Computed values

Calculations on LiLuZnAs2 (space group P3m1) with r²SCAN yield a shear modulus of 53 GPa and an elastic modulus (E) of 129 GPa. When MoN (P63mc) is measured, the shear modulus is 190 GPa (ultrasonic sound velocities). With r²SCAN, we obtain for MoN (space group P-6m2) (no spin) a shear modulus of 220 GPa and an elastic modulus (E) of 550 GPa. Calculations on Sc3In3TeO12 (space group R3, No. 146) with r²SCAN yield a shear modulus of 75 GPa and an elastic modulus (E) of 197 GPa. Calculations on Rh4AgZn5 (space group P4/m, No. 83) with r²SCAN yield a shear modulus of 73 GPa and an elastic modulus (E) of 193 GPa.